formula  symmetry  system  theory  remark  result  experiment
CaLa<sub>2</sub>Ga  Cmcm  -  DFT-r2SCAN  -  heat of formation -0.29 eV per atom  -
cubic Laves phase GdPt<sub>2</sub>  -  -  BLYP  -  lattice parameter a 7.868 angstrom  a = 7.634 Å (diffraction)
IrPtNi<sub>3</sub>Al<sub>5</sub>  P4mm  +2.4% biaxial (001) strain at constant perpendicular cell length  DFT-r2SCAN  -  density of states N(E) averaged over approximately E<sub>F</sub> ± 0.2 eV 0.347 states/eV per atom; elastic strain energy 17.73 meV atom⁻¹; average in-plane stress (tensile positive) 8.985 GPa  -
SrCaGe<sub>2</sub>N<sub>4</sub>  I-4  -  DFT-r2SCAN  signs depend on the cell's orientation  linear electro-optic coefficient r<sub>63</sub> -3.27 pm/V; linear electro-optic coefficient r<sub>41</sub> -2.20 pm/V; linear electro-optic coefficient r<sub>51</sub> 0.25 pm/V; linear electro-optic coefficient r<sub>13</sub> 0.09 pm/V  -
RbScO<sub>2</sub>  P6<sub>3</sub>/mmc  ε_[1-100] = +2%, uniaxial  CAM-B3LYP  -  atomic volume 14.9 Å³/atom  unstrained RbScO2 (P63/mmc): volume = 14.63 Å³/atom (diffraction)
Nb2RuMo4  R3m  -  SevenNet-l3i5 (machine-learned potential)  -  minimum optical phonon frequency ω<sub>min</sub> at the Γ point (imaginary modes negative) 97.15 1/cm  -
YBi2O4Br  P4/mmm  electrons  HSE06 + spin-orbit coupling  -  thermopower at 600 K for a doping level of 1e+18 cm⁻³ -432 μV/K; thermopower at 600 K for a doping level of 1e+19 cm⁻³ -240 μV/K; thermopower at 600 K for a doping level of 1e+20 cm⁻³ -86 μV/K  -
melt-quenched amorphous Al<sub>0.32</sub>P<sub>0.23</sub>Si<sub>0.23</sub>B<sub>0.22</sub>O<sub>1.845</sub>  -  -  r2SCAN+rVV10  a learned potential made the glass  ⟨Z*⟩ of Al 2.78 e; ⟨Z*⟩ of B 2.19 e; ⟨Z*⟩ of O -1.58 e; ⟨Z*⟩ of P 3.52 e; ⟨Z*⟩ of Si 3.23 e  -